First-principles data

compound & symmetry & functional & result & measured \\
\hline
Ta$_4$InC$_3$ & P6$_3$/mmc, no. 194 & r2SCAN & shear modulus μ 144 GPa; E 360 GPa; Poisson ratio 0.25; density 13.6 g/cm^3; inverse volume compressibility 239 GPa; universal anisotropy index A^U 0.02 & - \\
Zr$_2$PdCu & Amm2, no. 38 & r2SCAN & shear modulus μ 26.3 GPa; E 74.2 GPa; Poisson ratio 0.41; density 7.98 g/cm^3; inverse volume compressibility 135 GPa; universal anisotropy index A^U 20 & - \\
inverse spinel NiCo$_2$O$_4$ & Imma, no. 74 & r2SCAN & shear modulus μ 71 GPa; E 193 GPa & - \\
Al$_8$BiAs$_7$ & F$\bar{4}$3m, no. 216 & r2SCAN+rVV10 & shear modulus μ 41 GPa; E 104 GPa & - \\
Pd$_8$Be$_7$ & Pm$\bar{3}$m, no. 221 & r2SCAN & shear modulus μ 83.5 GPa; E 217 GPa & - \\
CrB$_4$ & Immm, no. 71 & r2SCAN & shear modulus μ 274 GPa; E 623 GPa; Poisson ratio 0.14; density 4.30 g/cm^3; inverse volume compressibility 280 GPa; universal anisotropy index A^U 0.33 & CrB4 (Pnnm): density = 4.25 g/cm³ (theoretical density), bulk modulus = 230 GPa (powder, high-pressure X-ray diffraction) \\
AgCuHgSnTe$_4$ & I$\bar{4}$, no. 82 & r2SCAN+rVV10 & shear modulus μ 16.2 GPa; E 43.6 GPa; Poisson ratio 0.35; density 6.61 g/cm^3; inverse volume compressibility 48.1 GPa; universal anisotropy index A^U 0.98 & - \\
PrRhIn & P$\bar{6}$2m, no. 189 & r2SCAN & shear modulus μ 31.7 GPa; E 85.7 GPa; Poisson ratio 0.35; density 8.72 g/cm^3; inverse volume compressibility 95.9 GPa; universal anisotropy index A^U 0.44 & - \\
Sc$_2$SbS & R3m, no. 160 & r2SCAN & shear modulus μ 49.7 GPa; E 124 GPa; Poisson ratio 0.24; density 4.73 g/cm^3; inverse volume compressibility 79.5 GPa; universal anisotropy index A^U 0.19 & - \\
BaAlSiH & P3m1 & r2SCAN & shear modulus μ 41.6 GPa; E 99.1 GPa; Poisson ratio 0.19; density 3.78 g/cm^3; inverse volume compressibility 51.0 GPa; universal anisotropy index A^U 0.80 & - \\
Mn$_4$CoNi$_3$Ge$_4$ & Pm, no. 6 & r2SCAN & shear modulus μ 54.1 GPa; E 141 GPa; Poisson ratio 0.30; density 7.76 g/cm^3; inverse volume compressibility 116 GPa; universal anisotropy index A^U 0.28 & - \\
Ni$_3$Si$_2$ & Cmcm, no. 63 & r2SCAN & shear modulus μ 80 GPa; E 212 GPa & Ni3Si2 (Cmc21): Young's modulus = 166.77 GPa \\
Ca$_4$SnSe$_5$ & C2/m, no. 12 & r2SCAN+rVV10 & shear modulus μ 34.0 GPa; E 84.4 GPa; Poisson ratio 0.24; density 4.27 g/cm^3; inverse volume compressibility 54.0 GPa; universal anisotropy index A^U 0.73 & - \\
V3O7 & C2/c & r2SCAN+U & shear modulus μ 50 GPa; E 125 GPa & - \\
Pd$_2$Au$_5$Zn & P4mm, no. 99 & r2SCAN & shear modulus μ 32 GPa; E 89 GPa & - \\
Sm2Ir2Cd & Immm & r2SCAN & shear modulus μ 33 GPa; E 89 GPa & - \\
Ni3PtSi4 & Pm & r2SCAN & shear modulus μ 91.9 GPa; E 236 GPa; Poisson ratio 0.29; density 7.89 g/cm^3; inverse volume compressibility 183 GPa; universal anisotropy index A^U 0.74 & - \\
Mg3Ru2PtSn3 & P-62m & r2SCAN & shear modulus μ 51.6 GPa; E 135 GPa; Poisson ratio 0.31; density 8.60 g/cm^3; inverse volume compressibility 115 GPa; universal anisotropy index A^U 0.22 & - \\
Cu$_3$TaTeSe$_2$S & Cm, no. 8 & r2SCAN & shear modulus μ 25.4 GPa; E 62.6 GPa; Poisson ratio 0.23; density 6.18 g/cm^3; inverse volume compressibility 38.8 GPa; universal anisotropy index A^U 0.19 & - \\
LaCu$_2$SiP & I4mm, no. 107 & r2SCAN & shear modulus μ 67.3 GPa; E 168 GPa; Poisson ratio 0.24; density 6.45 g/cm^3; inverse volume compressibility 109 GPa; universal anisotropy index A^U 0.12 & - \\
VO$_2$F & P1, no. 1 & r2SCAN & shear modulus μ 32.7 GPa; E 70.7 GPa; Poisson ratio 0.08; density 3.40 g/cm^3; inverse volume compressibility 21.0 GPa; universal anisotropy index A^U 4.1 & - \\
Ca$_2$Ge$_3$O$_8$ & C2/m, no. 12 & r2SCAN & shear modulus μ 64 GPa; E 168 GPa & - \\
TlAgO$_2$ & R$\bar{3}$m, no. 166 & r2SCAN & shear modulus μ 18 GPa; E 50 GPa & - \\
Ca$_2$Mg$_2$As$_3$ & C2/m, no. 12 & r2SCAN & shear modulus μ 34.6 GPa; E 85.0 GPa; Poisson ratio 0.23; density 3.54 g/cm^3; inverse volume compressibility 51.5 GPa; universal anisotropy index A^U 0.25 & - \\
Zr$_3$SiO$_8$ & I$\bar{4}$2m, no. 121 & r2SCAN+rVV10 & shear modulus μ 46 GPa; E 129 GPa & - \\
Dy2Fe2Si2C & C2/m & r2SCAN & shear modulus μ 79.4 GPa; E 192 GPa; Poisson ratio 0.21; density 7.70 g/cm^3; inverse volume compressibility 109 GPa; universal anisotropy index A^U 0.44 & - \\
Cs$_2$Al$_2$As$_2$O$_7$ & Imm2, no. 44 & r2SCAN & shear modulus μ 19.9 GPa; E 52.9 GPa; Poisson ratio 0.33; density 3.94 g/cm^3; inverse volume compressibility 49.3 GPa; universal anisotropy index A^U 1.7 & - \\
Y$_2$Ge$_3$Te$_6$ & C2/m, no. 12 & r2SCAN+rVV10 & shear modulus μ 28 GPa; E 68 GPa & - \\
Ta$_2$MoFe$_6$ & R$\bar{3}$m, no. 166 & PBEsol & shear modulus μ 121 GPa; E 312 GPa & - \\
Fe$_5$Pd$_7$ & P4/mmm, no. 123 & r2SCAN & shear modulus μ 66 GPa; E 177 GPa & - \\
LaPdCuGe$_2$ & P4/nmm, no. 129 & r2SCAN & shear modulus μ 44.7 GPa; E 118 GPa; Poisson ratio 0.32; density 7.98 g/cm^3; inverse volume compressibility 108 GPa; universal anisotropy index A^U 0.50 & - \\
Zr4Ni3Rh & Pmm2 & r2SCAN & shear modulus μ 33 GPa; E 93 GPa & - \\